Calculated properties

[rVV10] CSe2 (P42/mnm, tetragonal), input structure in space group P42/mnm: cell volume per atom = 29.4 Å^3/atom
[DFT-PBEsol] BiTlS2 (R-3m, rhombohedral), under an applied pressure of 1 GPa: cell volume per atom = 25.6 Å^3/atom; vs measured: BiTlS2 (R-3m) at ambient pressure: volume 26.59 Å³/atom (295 K, diffraction)
[r2SCAN+rVV10] ThHg2Rb2I6 (C2/m, monoclinic): cell volume per atom = 46.2 Å^3/atom
[HISS] Sn2InPdNi2 (Imma, orthorhombic): cell volume per atom = 17.9 Å^3/atom
[r2SCAN+rVV10] Sn15GaCd7MoMg8As32 (P1, triclinic): cell volume per atom = 27.3 Å^3/atom
[r2SCAN+rVV10] NiC (P-3m1, trigonal): cell volume per atom = 9.4 Å^3/atom
[DFT (r2SCAN)] Y2RaSi2S8 (Cc, monoclinic): cell volume per atom = 24.3 Å^3/atom
[DFT (r2SCAN)] Al3GaMn (Imma, orthorhombic), nonmagnetic calculation: cell volume per atom = 15.3 Å^3/atom
[PET-OMat-S+D3(BJ) (machine-learned potential)] Hg4BeSe5 (I-4, tetragonal): cell volume per atom = 26.3 Å^3/atom
[DFT-PBEsol] InPtZr (P-62m, hexagonal): cell volume per atom = 19.1 Å^3/atom
[DFT (r2SCAN)] PaGdSr2O6 (Fm-3m, cubic): cell volume per atom = 16.9 Å^3/atom
[SevenNet-l3i5 (machine-learned potential)] InMgNO (Pmc21, orthorhombic): cell volume per atom = 14.5 Å^3/atom